DFT (PBEsol) run on Pt-Au-Zn compound PtAu2Zn (I-4m2, no. 119) finished: ΔH_f = -0.19 eV/atom
PET-MAD-S 1.6 (machine-learned potential) run on strontium copper telluride SrCu5Te6 (C2/m, no. 12) finished: ΔH_f = -0.28 eV/atom
r²SCAN+rVV10 run on potassium promethium holmium telluride K2PmHoTe4 (P2/m, no. 10) finished: ΔH_f = -1.66 eV/atom
vdW-DF-cx run on Heusler SnTiCo2 (Fm-3m, no. 225) finished: ΔH_f = -0.40 eV/atom; vs expt.: formation enthalpy -154 kJ/mol (powder, 298 K, high-temperature direct synthesis calorimetry)